First-principles data

compound & symmetry & system & functional & mean atomic volume [Å3/atom] & experiment \\
\hline
hafnium molybdenum antimonide HfMoSb4 & Cm & - & r²SCAN+rVV10 & 23 & - \\
W-Ag compound W3Ag & P2/m & biaxially strained by +1% in the (010) plane & PET-OMAD-S (machine-learned potential) & 16 & - \\
erbium palladium aluminum germanide Er3Pd2Al3Ge & P-62m & - & DFT-PBE & 20 & - \\
Au2MnAl & P4/mmm & - & DFT (r2SCAN) & 16 & - \\
hexagonal diamond Si & - & - & DFT-PBE & 20 & Si (Fd-3m): volume = 20.02 Å³/atom (298 K, diffraction) \\
Pt & - & pressure: 5 GPa & DFT-PBE & 15 & Pt (Fm-3m) at ambient pressure: volume = 15.09 Å³/atom (diffraction) \\
yttrium zirconium nitride YZr3N4 & P4/mmm & - & DFT (r2SCAN) & 13 & - \\
delta-AuSn & - & biaxially strained by -1.6% in the (11-20) plane & PW91 & 24 & unstrained AuSn (P63/mmc): volume = 22.35 Å³/atom (diffraction) \\
Li-Ag-Bi compound LiAgBi & P-6m2 & - & DFT-PBEsol & 22 & - \\
LaP & P63/mmc & - & DFT (r2SCAN) & 29 & LaP (Fm-3m): volume = 27.18 Å³/atom (diffraction) \\
calcium aluminum germanide CaAl2Ge2 & P-3m1 & - & MACE-MPA-0 (machine-learned potential) & 22 & volume = 21.68 Å³/atom (293 K, diffraction) \\
LaCuOSe & P4/nmm & biaxially strained by +3% in the (001) plane & PET-MAD-S 1.6 (machine-learned potential) & 18 & unstrained LaCuOSe (P4/nmm): volume = 18.19 Å³/atom (diffraction) \\
Au-Cu-Sn compound AuCuSn2 & P-3m1 & - & PET-MAD-S 1.6 (machine-learned potential) & 21 & - \\
lanthanum nickel iodide La2Ni2I & I4/mmm & - & DFT (r2SCAN) & 25 & - \\
K3(SeO4)F & I4/mcm & - & DFT (r2SCAN) & 17 & - \\
LaSiP3 & P21 & - & DFT (r2SCAN) & 22 & - \\
Ba & Im-3m & - & DFT-PBEsol & 58 & volume = 63.44 Å³/atom (300 K, diffraction) \\
strontium gallium oxide SrGa2O4 & Pnma & - & DFT (r2SCAN) & 11 & SrGa2O4 (P21/c): volume = 14.42 Å³/atom (diffraction) \\
lutetium copper cadmium selenide LuCuCd2Se4 & P3m1 & - & r²SCAN+rVV10 & 25 & - \\
strontium bismuth osmium oxide Sr2BiOsO6 & C2/m & - & DFT (r2SCAN) & 14 & - \\
Tm3O3(BO3) & P21/m & - & DFT-PBE & 12 & - \\
TlOH & P21 & - & r²SCAN+rVV10 & 16 & - \\
KLaSe2 & P63/mmc & - & r²SCAN+rVV10 & 32 & - \\
tantalum niobium beryllium boride Ta2Nb2BeB3 & Pmm2 & - & DFT (r2SCAN) & 12 & - \\